DFT results

| formula | symmetry | case | method | remark | result | lab value |
|---|---|---|---|---|---|---|
| AgBr3Na2 | Immm | on the lattice of Na2AgCl3 | PBEsol | without LO-TO splitting | top zone-centre optical mode 228 cm⁻¹ | - |
| Li3MnSiO4(O2) | P21/m | - | HSE06 | - | V/N 9.6 Å³/atom | - |
| ordered BeGeAs0.5P1.5 | C2 | - | r²SCAN | - | average frequency weighted by the Be partial VDOS 505 cm⁻¹; average frequency weighted by the Ge partial VDOS 204 cm⁻¹; average frequency weighted by the As partial VDOS 191 cm⁻¹; average frequency weighted by the P partial VDOS 315 cm⁻¹ | - |
| hexagonal hafnium diboride | - | - | r²SCAN | - | shear modulus 253 GPa; modulus of elasticity 572 GPa | shear modulus 223 GPa (ceramic), Young's modulus 500 GPa (polycrystal) |
| AgMg5S6 | C2/m | - | r²SCAN | - | λ_dip (reflectance) 570 nm; reflectivity at the bottom of the spectral dip 10 % | - |
| Al2InN3 | Cmc21 | - | the study of doping limits (r2SCAN, against HSE06's band edges) | - | n-type Fermi-level pinning position below the conduction band edge -0.60 eV; p-type Fermi level limit above Ev 0.35 eV; larger of the n-type and p-type doping limits 0.35 eV | - |
| Ag3F6I2Ta | C2/m | - | r²SCAN | - | principal EFG component Vzz at the Ta site 5.93 ×10²¹ V/m²; asymmetry parameter η of the Ta EFG tensor 0.08; modulus of the tantalum nuclear quadrupole coupling e²Qq/h 455 MHz; max. NQR freq. (Ta) 97.4 MHz; principal EFG component Vzz at the I site 20.7 ×10²¹ V/m²; asymmetry parameter η of the I EFG tensor 0.71 | - |
| Ca2F6Pd | Cmce | at 600 K | r²SCAN | - | a-axis lattice thermal conductivity of a single 100 nm grain 1.7 W m-1 K-1; lattice thermal conductivity κL of an individual 100 nm crystallite along the b axis 2.0 W m-1 K-1; intragranular κ_lat along the c axis (grain size 100 nm) 2.0 W m-1 K-1 | - |
| AgAuCu2 | P4/mmm | - | HISS | - | softest optical mode frequency at q = 0 (negative if unstable) 99.57 cm⁻¹ | - |
| Sc2Zr8O19 | P-4m2 | (001) surface | r2SCAN+rVV10 | about 1.1 eV more on a face of like energy; a learned potential puts a cut that couldn't be used 0.24 J/m² lower; the crystal distorts in a learned potential | E_vac − E_CBM (semilocal DFT) 3.48 eV; surface semi-local DFT ionization potential (IP) 6.47 eV | - |
| Al2Cr3V | P4mm | - | r²SCAN | - | magnetisation μ0M 0.056 T; degree of spin polarisation at the Fermi energy -33 % | - |
| rock-salt AgBr | Fm-3m | holes | r2SCAN + SOC | The undoped crystal's own electrons and holes change the coefficient by 10 μV/K or more up to 10¹⁸ per cm³ at 900 K, and the second set's often at heavier doping and lower temperature too. Those values hang on the gap, and on giving electrons and holes the same relaxation time. r2SCAN usually makes a gap too narrow. HSE06 gives these bands a gap of 1.92 eV | thermoelectric power at 300 K and a carrier density of 1e+18 cm⁻³ 632 uV/K; thermoelectric power at 300 K and a carrier density of 1e+19 cm⁻³ 437 uV/K; thermoelectric power at 300 K and a carrier density of 1e+20 cm⁻³ 260 uV/K; thermoelectric power at 300 K and a carrier density of 1e+21 cm⁻³ 137 uV/K | - |
| Mg2WO5 | Cmcm | - | r²SCAN | - | density 5.42 g/cc; E_coh 5.86 eV/atom | Mg2WO5 (monoclinic): density 5.6 g/cm³ |
| Mg4N4Zr | P-1 | S-on-N substitution (S_N), site 2i at 0.35 0.34 0.49 | HSE06 | - | trap level Et − Ev (+/0) 2.38 eV; trap depth Ec − Et (+/0) 0.03 eV | - |
| C2NbSc | P63/mmc | - | r²SCAN | - | principal EFG component Vzz at the Sc site 0.87 ×10²¹ V/m²; asymmetry parameter η of the Sc EFG tensor 0.00; modulus of the scandium nuclear quadrupole coupling e²Qq/h 4.62 MHz; max. NQR freq. (Sc) 0.990 MHz; principal EFG component Vzz at the Nb site -2.98 ×10²¹ V/m²; asymmetry parameter η of the Nb EFG tensor 0.00 | - |
| Hf2S3Se3Ti | P1 | at 4.5 GPa | PET-OMAD-S+D3(BJ) (machine-learned potential) | - | softest optical mode frequency at q = 0 (negative if unstable) 73.60 cm⁻¹ | - |